DFT results

## orthorhombic CsNaAc2O4 [Cmcm, no. 63]
HSE06 results
theoretical minimum direct energy gap: 4.36 eV
theoretical band gap with SOC: 4.08 eV
theoretical SOC-corrected minimum direct gap: 4.26 eV

## tetragonal AlAm2TaO6 [I4/m, no. 87]
HSE06 results
theoretical minimum direct energy gap: 1.31 eV

## rhombohedral NaGaTa(PO4)3 [R3c, no. 161]
r2SCAN results
theoretical minimum direct energy gap: 3.93 eV
theoretical band gap with SOC: 3.85 eV

## PrYCu2O4 [P-3m1]
r2SCAN results
remark: 4f levels left out
theoretical minimum direct energy gap: 2.89 eV

## Rb2GeSi3O9 [P63/m]
HSE06 results
theoretical minimum direct energy gap: 6.63 eV
theoretical band gap with SOC: 6.27 eV

## monoclinic Fe2V4O13 [P21/c, no. 14]
HSE06 results
theoretical minimum direct energy gap: 3.62 eV

## stannite-type Cu2CdSnSe4
HSE06 results
theoretical minimum direct energy gap: 0.61 eV
theoretical band gap with SOC: 0.54 eV
theoretical SOC-corrected minimum direct gap: 0.54 eV
measured: band gap = 0.96 eV (tetragonal), band gap = 0.89 eV

## C20H15I2NO [P-1]
r2SCAN+rVV10 results
theoretical minimum direct energy gap: 3.78 eV
theoretical band gap with SOC: 3.71 eV

## Na6Si2S7 [C2/c]
HSE06 results
theoretical minimum direct energy gap: 4.31 eV
theoretical band gap with SOC: 4.27 eV

## tetragonal Nb2Rh2GaBi [I-42d, no. 122]
HSE06 results
theoretical minimum direct energy gap: 1.06 eV
theoretical band gap with SOC: 1.02 eV
theoretical SOC-corrected minimum direct gap: 1.02 eV

## monoclinic C4H8N2NiO6 [P21/c, no. 14]
HSE06 results
theoretical minimum direct energy gap: 5.70 eV

## Rb2PbGeCl6 [P1]
HSE06 results
theoretical minimum direct energy gap: 2.37 eV
theoretical band gap with SOC: 1.77 eV
theoretical SOC-corrected minimum direct gap: 1.77 eV